Computed values

r2SCAN run on Rb2AgHgF6 in Fm-3m finished: mean Ag spin magnetic moment including the spin polarization it induces = 0.72 Bohr magnetons
r2SCAN with the gap of HSE06, with independent particles run on Np₃O₈ (trineptunium octoxide) in Pm finished: imaginary part of the film's refractive index at 365 nm = 0.31, refractive index n of the film at 365 nm = 2.64
HSE06 run on zinc-blende gallium monophosphide, vacancy-nitrogen pair (VP–NP) (remark: N_P–v_P can rearrange into a lower defect) finished: metastable triple donor level (+2/+3) above Ev = 0.31 eV, metastable triple donor level (+2/+3) below Ec = 1.93 eV, metastable double donor level (+1/+2) above Ev = 0.09 eV, metastable double donor level (+1/+2) below Ec = 2.15 eV, metastable donor level (0/+1) above Ev = 1.18 eV, metastable donor ionization energy (0/+1) = 1.05 eV
r2SCAN with HSE06 band edges run on half-Heusler ScAuSn in F4̄3m, gold interstitial (Auᵢ), Δμ at the growth limit of lowest defect ΔHf finished: formation energy with the Fermi level at midgap = 1.20 eV
AM05 run on Sc₂CH₂ in P3̄m1, +1% (0001) biaxial strain (remark: without LO-TO splitting) finished: highest Γ-point phonon frequency = 1133 1/cm
r2SCAN+rVV10 run on CaCl₂(100) (Pnnm)/BP(100) (F4̄3m) finished: W_sep = 0.34 J/m2, shortest film–substrate distance = 2.12 angstrom, interfacial dipole energy = 0.10 eV
r2SCAN+U shifted to the HSE06 gap run on Mg1 Ni4 O9 in P2/c finished: theoretical offset of the absorption onset above the band gap = 0.26 eV, threshold energy for direct absorption of 10 per micrometer = 1.86 eV, ideal solar cell efficiency for a 0.5 μm thick absorber with direct absorption only = 22.4 %
r2SCAN run on N5 Nb1 Sr2 W1 in Cmc2₁ finished: average LO phonon energy = 52 meV
r2SCAN run on CdAgBi in P63mc finished: density of states within about 0.2 eV of the Fermi energy = 0.356 states/eV per atom
r2SCAN run on cubic perovskite NaMoO₃ finished: shear modulus = 111 GPa, Young's modulus E = 283 GPa
r2SCAN run on Al3 Cr1 Ge2 Zr3 in P6̄2m finished: per-atom electron population of the occupied Ge(4s) states = 1.2, Ge 4s-band center vs. EF (occupied states) = -9.86 eV, per-atom electron population of the occupied Ge(4p) states = 3.0, Ge 4p-band center vs. EF (occupied states) = -3.85 eV
HSE06 run on K2MgH4 in I4/mmm, Na on K's site finished: transition level (0/+2) above Ev = 1.20 eV, transition level (0/+2) below Ec = 3.32 eV, acceptor ionization energy (-1/0) = 4.47 eV, acceptor level (-1/0) below Ec = 0.04 eV
r2SCAN+rVV10 run on C₁₅H₁₈N₂O₂ in P1 finished: hull distance = 137 meV atom⁻¹, cohesive energy per atom = 4.86 eV per atom, D_calc = 1.34 g/cm^3
r2SCAN run on C3 Ge3 Mo4 Ti2 in C2/c finished: titanium 3d density of states at the Fermi energy per eV per titanium atom = 0.67, molybdenum 4d density of states at the Fermi energy per eV per molybdenum atom = 0.99, germanium 4s density of states at the Fermi energy per eV per germanium atom = 0.029, germanium 4p density of states at the Fermi energy per eV per germanium atom = 0.27, carbon 2p density of states at the Fermi energy per eV per carbon atom = 0.11
r2SCAN run on As1 Ba1 Fe2 P1 in I4mm finished: dNN(Fe–P) = 2.33 angstrom, dNN(Fe–As) = 2.43 angstrom, dNN(Ba–P) = 3.40 angstrom
r2SCAN+rVV10 run on Ge1 In2 Te4(001) surface in I4̄2m, terminated by a half-occupied layer of Ge over 2 Te finished: isotropic surface stress f (tensile positive) = 0.7 N/m
r2SCAN run on CsNa2Bi in Pmmn, at 1.5 GPa (remark: doubtful: the result may have an error that comes from the set-up or the analysis) finished: frequency of the lowest Γ-point optical mode (negative values denote imaginary frequencies) = 33.65 1/cm
PBEsol run on Mg1 Sb4 Si2 Sn1 in I4̄ finished: D_calc = 4.881 g/cm^3, mean nearest-neighbour distance = 2.661 angstrom, cell parameter a = 6.952 angstrom, lattice constant c = 9.660 angstrom, average distance from the Sn site to its 4 nearest neighbors = 2.980 angstrom
r2SCAN run on Ba2CaY2C3 in P21/m (remark: the magnetic order is undecided) finished: largest atom-resolved magnetic moment = 0.11 Bohr magnetons, spontaneous magnetization = 0.00 T, absolute value of the spin polarization at EF = 0.00 %
r2SCAN run on In5 La1 Pd1 in P4/mmm (remark: metallic, and in good metals electrons carry most of the heat) finished: B/G ratio = 2.07, longitudinal wave velocity = 3.71 km/s, shear wave velocity = 2.01 km/s, Debye sound velocity vD = 2.24 km/s, θD = 229 K, κL,min = 0.51 W m⁻¹ K⁻¹
r2SCAN+rVV10 run on Na2 P2 Pd1 in Cmcm finished: D_calc = 3.42 g/cm^3, decomposition energy (negative if stable) = 65 meV atom⁻¹, cohesive energy per atom = 3.28 eV per atom
LDA run on CsOsF₆ (caesium hexafluoroosmate(V)) in R3̄m finished: maximum site-projected spin moment = 2.018 Bohr magnetons, elastic stiffness coefficient c11 = 83.05 GPa, elastic stiffness coefficient c12 = 38.45 GPa, elastic stiffness coefficient c13 = 18.24 GPa, elastic stiffness coefficient c33 = 79.45 GPa, elastic stiffness coefficient c44 = -4.19 GPa
PBE run on Cd3 Cs2 Te4 in Ibam finished: cell parameter a = 6.893 angstrom, b-axis length = 13.428 angstrom, lattice constant c = 15.811 angstrom [experimental value: a = 6.667, b = 13.01, c = 15.39 Å (diffraction, on the paper's own axes)]
r2SCAN run on Ga1 Ge1 N1 Sr2 in P2₁/m finished: cell volume per atom = 23 Å3/atom